First-principles data

La2Pd6SiB [R-3m] / r2SCAN meta-GGA / field gradient Vzz (La) -0.32 ×10²¹ V/m² / field gradient's asymmetry (La) 0.00 / quadrupole coupling size (La) 1.59 MHz / highest NQR line (La) 0.341 MHz / field gradient Vzz (Pd) 10.3 ×10²¹ V/m² / field gradient's asymmetry (Pd) 0.69
I-42d MgSiAs2(101) on I-42d AgInS2(101), lattice match 2 / r²SCAN+rVV10 with HSE06 band edges (remark: this method missed its lab check) / valence offset (film less substrate) 0.00 eV / conduction offset (film less substrate) 0.30 eV
Al17P18H3 [Cm] / derived from HSE06, and from the study of doping limits (r²SCAN, against HSE06's band edges) / span between the two doping limits 0.56 eV
Ta2Mo2O11 [R-3m], mobile holes (h⁺) / r²SCAN+SOC / Seebeck coefficient at 600 K (doping 1e+18 per cm³) 832 μV/K / Seebeck coefficient at 600 K (doping 1e+19 per cm³) 634 μV/K / Seebeck coefficient at 600 K (doping 1e+20 per cm³) 435 μV/K / Seebeck coefficient at 600 K (doping 1e+21 per cm³) 235 μV/K
TaZn2 [P63/mmc] / r2SCAN meta-GGA / rms displacement along one axis at 298 K (Ta) 0.058 Å / rms displacement along one axis at 298 K (Zn) 0.071 Å
chalcopyrite BeSiAs2 [I-42d] / HSE06 hybrid DFT / complexity factor of the electrons in HSE06 4.3 / electron mass in HSE06, in the lightest direction 0.31 mₑ / electron mass in HSE06, in the heaviest direction 0.39 mₑ / least vertical distance from the electrons' band to the next, near its edge, in HSE06 0.00 eV / assured complexity factor of the electrons in HSE06 1.5 / assured density-of-states mass of the electrons in HSE06 0.45 mₑ
La2Ag2O2TeSe [P4mm] / r2SCAN meta-GGA / electrons per atom (filled shells, Se 4p) 4.8 / band centre from the valence band top (filled shells, Se 4p) -2.70 eV
Co2Al5 [P63/mmc] / r2SCAN meta-GGA / volume 13 Å³ per atom [measured: volume 13.67 Å³/atom (diffraction)]
tetragonal spinel cadmium manganite / r²SCAN+U / shear modulus 38.9 GPa / Young's modulus 106 GPa / Poisson ratio 0.37 / density 5.66 g/cm³ / hydrostatic bulk modulus 131 GPa / universal anisotropy index 2.4
weberite-type Ag2Te2O7, +1.5% biaxial strain in (001), no Poisson relaxation / MACE-MPA-0 (machine-learned potential) / energy relative to the unstrained cell 5.339 meV/atom / mean in-plane stress, positive in tension 4.046 GPa
La8CoPd2 [C2/m] / r2SCAN meta-GGA / electrons per atom (filled shells, Pd 4d) 9.2 / band centre from the Fermi level (filled shells, Pd 4d) -3.54 eV
Cd3ZnTe4 [Amm2], -3% uniaxial strain along [100] / PBE0-1/3 / calculated smallest direct gap 2.647 eV / energy relative to the unstrained cell 4.580 meV/atom / uniaxial stress, positive in tension -1.470 GPa
I41/a BaAu2O4(112) on a P212121 Ag2SiO3(001) substrate / r²SCAN+rVV10 / work of separation 2.03 J/m² / shortest distance across 2.07 Å / interface dipole 0.369 eV
F-43m ZnTe(111)B on Fm-3m Li2Se(111), lattice match 3 / r²SCAN+rVV10 with HSE06 band edges / valence offset (film less substrate) 0.688 eV / conduction offset (film less substrate) -0.954 eV
Ba2CaSe3 [P-3m1] / r²SCAN+rVV10 and r²SCAN / mean longitudinal polar phonon 25 meV
Tl2Hg2PdCl8 [C2/m] / r²SCAN+SOC (remark: The holes are so heavy that they may hop rather than move in bands, which the calculation assumes) / undoped Seebeck coefficient (900 K) -763 μV/K
AgSnF6 [P-1], at 300 K / r2SCAN meta-GGA / lattice thermal conductivity 2.6 W/(m K) / isotopically pure lattice thermal conductivity 2.6 W/(m K) / lattice thermal conductivity in 100 nm grains 2.3 W/(m K) / lattice thermal diffusivity 1.1 mm²/s / isochoric heat capacity 2.43 MJ/(m³ K) / heat capacity weighted anharmonic linewidth percent of frequency 4.9
SrMn2Sb2 [P-3m1] / r²SCAN+rVV10 / electrons per atom (filled shells, Mn 3d) 5.4 / band centre from the valence band top (filled shells, Mn 3d) -3.72 eV / electrons per atom (filled shells, Sb 5s) 1.7 / band centre from the valence band top (filled shells, Sb 5s) -9.60 eV / electrons per atom (filled shells, Sb 5p) 4.6 / band centre from the valence band top (filled shells, Sb 5p) -2.62 eV
NiPd3In2 [P-3m1] / PET-OMat-S (machine-learned potential) / energy of formation -0.3 eV per atom
Mn2SnS4 [Cmmm] / r2SCAN meta-GGA / vibrational free energy (50 K) 35 meV/atom / vibrational free energy (100 K) 32 meV/atom / vibrational free energy (200 K) 15 meV/atom / vibrational free energy (298 K) -12 meV/atom / vibrational free energy (600 K) -137 meV/atom / vibrational free energy (1000 K) -362 meV/atom
BaPtGe [P213], (001) biaxial strain, ε = -1% / r2SCAN meta-GGA / density of states within about 0.4 eV of the Fermi level 0.274 states/eV per atom / energy relative to the unstrained cell 1.618 meV/atom / mean in-plane stress, positive in tension -0.910 GPa
Mg2Te2O7 [Cm] / r2SCAN meta-GGA / energy of formation -1.8 eV per atom
MoGeO2 [C2/m], -1% biaxial strain in the (010) plane / DFT-LDA (remark: doubtful) / density of states within about 0.2 eV of the Fermi level 0.337 states/eV per atom / energy relative to the unstrained cell 2.061 meV/atom
Ta2Ni3S8 [Pbam], sulfur monovacancy, 4h site at (0.08, 0.36, 0.5), under the most favorable growth conditions for the defect / r²SCAN with HSE06 band edges (remark: further charges may be stable) / formation energy with Fermi level in mid gap 1.31 eV
AlCrO2Cl2 [Pmm2] / r²SCAN+U+rVV10 / calculated band gap 2.5 eV
TaPt2Ag [I4/mmm] / BEEF-vdW (remark: doubtful: it includes the strain energy of another functional's geometry) / energy of formation -0.3 eV per atom
MoW6Al [P4/mmm] / OFR2 / calculated band gap 0.0 eV
3C-carborundum, lithium hopping between interstitial positions, singly positive / CCSD(T) embedded in RPA+ (remark: this method missed its lab check) / migration barrier (in all three dimensions) 2.05 eV
SrLa3Co8P8 [P4/mmm] / r2SCAN meta-GGA / volume 16 Å³ per atom
I-42d CdGeAs2(101) on I-42d AgAlSe2(101), lattice match 2 / r²SCAN+rVV10 with HSE06 band edges (remark: this method missed its lab check) / conduction offset (film less substrate) -1.19 eV
Ca2Pd5Pt5 [Pmmm] / r2SCAN meta-GGA / plasma frequency 4.54 eV / rms Fermi velocity 4.72 ×10⁵ m/s / resistivity times mean free path 12.2 ×10⁻¹⁶ Ω m² / lowest plasma frequency 3.88 eV / highest plasma frequency 5.01 eV / resistivity times mean free path along best axis 8.82 ×10⁻¹⁶ Ω m²
Na2CaLaF8 [Pmmm] / r2SCAN meta-GGA / spin polarisation of current -100 %